SrRuO₃ (C2/c) | r²SCAN | magnetization M: 0.07 μB per atom [experimental value: SrRuO3 (perovskite): saturation moment per atom 0.32 μB (approximate, ground state)]
wurtzite CdS (P6₃mc), -2% uniaxial strain along [0001] | GGA-PBEsol | softest optical mode frequency at q = 0 (negative if unstable): 40.85 cm^-1
Ba2Ga3Si2 (C2/m) | r²SCAN | Fermi-level density of states: 0.42 per eV per atom
Ta₂O₅ (C2/m) | HSE | theoretical smallest direct gap: 4.98 eV | theoretical energy gap including spin-orbit interaction: 4.79 eV | ρ: 5.79 g/cm^3 | signed distance to the hull of all other phases (positive above): 107 meV per atom [experimental value: Ta2O5 (Amm2): band gap 4.0 eV (powder, diffuse reflectance); Ta2O5 (phase not stated): density 7.93 g/cm³ (298 K)]
In₂Se₃ (Imm2), at 300 K | r²SCAN+rVV10 | heat-carrier mean free path (median): 17 nm | median speed of heat-carrying phonons: 1.4 km/s | median relaxation time of heat-carrying phonons: 14 ps
SrV₃O₇ (Pnma) | r²SCAN+U shifted to the HSE06 gap | long-wavelength limit of the optical refractive index n∞: 1.92 | ε∞: 3.69 | real refractive index (589 nm): 1.96 | long-wavelength refractive-index anisotropy: 0.230 | birefringence Δn at 589 nm: 0.241 | Abbe number: 32
TaCu₂In (P4/mmm) | PET-OMat-S (machine-learned potential) | cell volume per atom: 15.9 Å³ per atom
K2VO2F3 (Pnma) | r²SCAN | cell volume per atom: 14.6 Å³ per atom [experimental value: volume 14.84 Å³/atom (diffraction)]
Ba₃Pd₄Sb₄ (Pmmm) | r²SCAN+rVV10 | Fermi-level density of states: 0.30 per eV per atom
Mn₆WO₁₂ (R3̄) | r²SCAN | magnetization M: 0.00 μB per atom
bilayer with CdCl₂ on top of Bi₂Se₃ | r²SCAN+rVV10 with HSE06 band edges (remark: this method failed a lab check: barrier for holes) | valence band lineup (Bi₂Se₃ measured from CdCl₂): 2.61 eV
TaNb₃O₆ (R3̄), temperature: 300, grain: 50 | Boltzmann equation in r²SCAN | orientation-averaged phonon thermal conductivity at room temperature from r²SCAN Boltzmann transport calculations: 14.85 W/m-K | lattice contribution to the thermal conductivity along the least conducting axis at room temperature, calculated by solving the BTE with the r²SCAN functional: 14.69 W/m-K | ratio of maximum to minimum directional lattice thermal conductivity at room temperature from the Boltzmann transport equation with the r2SCAN functional: 1.03 | mean relative phonon linewidth at room temperature (BTE, r2SCAN): 0.75 % | coherence fraction κC/(κP + κC) at room temperature from r2SCAN BTE calculations: 1.40 % | direction-averaged κL (r2SCAN, 300 K, 50 nm grains): 4.7 W/m-K
TiPt₁₂Zn₃ (P4/mmm) | r²SCAN | interband part of Im ε(ω) at a photon energy of 3 eV: 17 | interband part of Im ε(ω) at a photon energy of 5 eV: 5.1
PdNiSb(110) (F4̄3m), 6.2 Å film | TM (remark: doubtful: it includes the strain energy of another functional's geometry) | E_surf: 1.41 J m⁻²
Ba₂Ni₃N₂ (Aea2) | r²SCAN | magnetization M: 0.17 μB per atom
Pb₆S₅Se (C2/m) | HISS+SOC | theoretical energy gap: 0.32 eV